Simulation summary

LiAgB2S4 in I-4, no. 82 | LAK | volume: 16.0 Å³ per atom
BaRhGa in P4/nmm, no. 129 | HSE06 | volume: 27.7 Å³ per atom
hcp elemental cadmium, at 4.5 GPa | PET-OMAD-S (machine-learned potential) | volume: 19.5 Å³ per atom [experiment: Cd (P63/mmc) at ambient pressure: volume 21.59 Å³/atom (diffraction)]
TlCuTcBr6 in P312, no. 149 | r²SCAN+rVV10 | volume: 30.3 Å³ per atom
InCuGeS3 in Ama2, no. 40 | r²SCAN | volume: 20.0 Å³ per atom
Y3ZnGa2 in I4/mmm, no. 139 | PBEsol | volume: 21.8 Å³ per atom
Pb2Al2Si2O9 in Pbcn, no. 60 | r²SCAN | volume: 12.0 Å³ per atom [experiment: volume 11.97 Å³/atom (diffraction)]
LaYC3 in I213, no. 199 | r²SCAN | volume: 15.6 Å³ per atom
CaPdCu in Imma | r²SCAN | volume: 17.7 Å³ per atom
Li4ZnGa2 in R3m | r²SCAN | volume: 14.6 Å³ per atom
Mg2LaYPd2Si4 in C222, no. 21 | vdW-DF3-opt2 | volume: 18.5 Å³ per atom
Ba3Zn2Sb4 in C2/m, no. 12 | r²SCAN+rVV10 | volume: 33.1 Å³ per atom
Rh3B2 in R-3c, no. 167 | r²SCAN | volume: 11.4 Å³ per atom
rock-salt ZnTe in Fm-3m | SOGGA | volume: 22.2 Å³ per atom [experiment: ZnTe (F-43m): volume 28.22 Å³/atom (diffraction)]
NiGe in I4/mmm | r²SCAN | volume: 13.8 Å³ per atom [experiment: NiGe (Pnma): volume 13.40 Å³/atom (diffraction)]
tellurium(VI) oxide in R-3c, no. 167 | TM | volume: 11.4 Å³ per atom [experiment: volume 11.35 Å³/atom (diffraction)]